PdAuSiSb [P3m1]
functional: WC
formation energy: -0.09 eV per atom

2H-CSi
functional: DFT-PBE
lowest optical phonon at the zone centre (negative if imaginary): 257.1 cm⁻¹

SSeSn [P63mc], 2D sheet, 2L
functional: PBE+D3(BJ)
cleavage energy: 0.36 J/m²

CaC2-I [I4/mmm], -3% uniaxial strain along [110]
functional: DFT (r2SCAN)
energy relative to the unstrained cell: 5.675 meV/atom
uniaxial stress, positive in tension: -3.863 GPa

HfZrO4 [P21/m]
functional: SevenNet-0 (machine-learned potential)
formation energy: -3.43 eV per atom

Cs2AgYF6 [Fm-3m]
functional: hybrid DFT (HSE06)
calculated band gap: 5.37 eV

titanium germanide (TiGe3) [I4/mmm]
functional: rev-vdW-DF2
density of states within about 0.2 eV of the Fermi level: 0.623 states/eV per atom
mean Fermi velocity: 4.679 10⁵ m/s

AlCuP4Si2 [I-4]
functional: hybrid DFT (HSE06)
calculated band gap: 1.66 eV

BeB2S4 [P42/m]
functional: DFT (r2SCAN)
formation energy: -0.56 eV per atom

yttrium osmium boride (YOs4B4) [P42/nmc]
functional: DFT (r2SCAN)
volume: 11.9 Å³ per atom

B3C4CaN [Pmm2]
functional: DD-r2SCANH
calculated band gap: 1.89 eV

CuCo4O5 [P-1]
functional: r2SCAN+U
net magnetic moment: 0.00 μB per atom

nickel platinum fluoride (NiPtF6) [Fdd2]
functional: DFT-PBE
formation energy: -1.47 eV per atom

BMg2NiO5 [Pbam]
functional: r2SCANh
band gap by r2SCANh: 1.65 eV
excess of the least direct gap over the band gap by r2SCANh: 0.14 eV

MnBr2 [P-31m]
functional: DFT (r2SCAN)
density: 4.60 g/cm³
energy above competing phases: 53 meV/atom
cohesive energy: 3.15 eV/atom
measured: MnBr2 (P-3m1): density = 4.4 g/cm³, cohesive energy = 3.09 eV per atom (heats of formation)

thorium manganese antimonide (ThMnSb2) [P4/nmm]
functional: DFT (r2SCAN)
remark: the magnetic order is undecided
largest atomic moment: 3.85 μB
magnetisation: 0.42 T
size of the spin polarisation at Fermi level: 74 %
lead of parallel spins over the best other order: 0.5 meV per magnetic atom

O6SbScSr2 [P21/c]
functional: r2SCAN, of the electrons alone, at long wavelengths
refractive index: 1.975
birefringence: 0.009

TaW2N3 [P-6m2]
functional: DFT-PBEsol
lowest optical phonon at the zone centre (negative if imaginary): 103.0 cm⁻¹
resistivity from phonons at 300 K (in the basal plane): 36.73 μΩ cm
resistivity from phonons at 300 K (along c): 47.20 μΩ cm
electron-phonon coupling constant λ: 1.385
electrons' mean free path at 300 K: 2.233 nm

GeO2 [I41/amd]
functional: hybrid DFT (HSE06)
calculated band gap: 4.49 eV
measured: GeO2 (rutile, P42/mnm): band gap = 4.68 eV

PtI3 [C2/c]
functional: r2SCAN+rVV10
volume: 33.2 Å³ per atom

In(SeO4)(OH) [Cc]
functional: hybrid DFT (HSE06)
calculated least direct gap: 4.68 eV

Ti2N2IBr [Pmmn]
functional: DFT (r2SCAN)
formation energy: -1.48 eV per atom

sodium nitride (NaN3) [Cm]
functional: DFT (r2SCAN)
density: 1.92 g/cm³
energy above competing phases: 29 meV/atom
cohesive energy: 3.96 eV/atom
measured: NaN3 (R-3m): density = 1.8475 g/cm³ (298 K)

indium aluminum oxide (InAlO3) [R3m], -0.5% isotropic strain within the (0001) plane
functional: DFT-PBEsol
volume: 10.8 Å³ per atom

barium osmium boride (BaOs4B4) [P42/n]
functional: DFT-PBE
density: 12.95 g/cm³
energy above competing phases: 75 meV/atom
cohesive energy: 6.87 eV/atom
states at Fermi level: 0.76 per eV per atom

intermetallic TaMo [Cmmm]
functional: phonons alone in PBEsol, at 300 K
mean free path of electrons at 300 K: 12.8 nm

Y3NbO7 [Cmcm]
functional: DFT-PBE
density: 5.328 g/cm³
mean distance to the nearest neighbour: 2.100 Å
lattice constant a: 7.440 Å
lattice constant b: 10.53 Å
lattice constant c: 7.506 Å
mean distance from Nb to its 6 nearest neighbours: 1.990 Å

YCu [Pm-3m]
functional: DFT-PBEsol
bulk modulus: 78 GPa
measured: bulk modulus = 70.1 GPa (single crystal, from measured single-crystal elastic constants)

marcasite-type As2Ru, +2% biaxial strain parallel to (001), zero out-of-plane strain
functional: DFT-PBEsol
energy relative to the unstrained cell: 18.33 meV/atom
mean in-plane stress, positive in tension: 8.523 GPa

sodium magnesium arsenide (NaMgAs) [P4/nmm], -1% isotropic strain within the (001) plane
functional: DFT-PBEsol
strain normal to the (001) plane: 0.593 %

Li3N6O2Sc [C2/m]
functional: DFT (r2SCAN)
density: 2.46 g/cm³
energy above competing phases: 94 meV/atom
cohesive energy: 4.76 eV/atom

BiF7RbSb [Pmn21]
functional: hybrid DFT (HSE06)
calculated band gap: 5.27 eV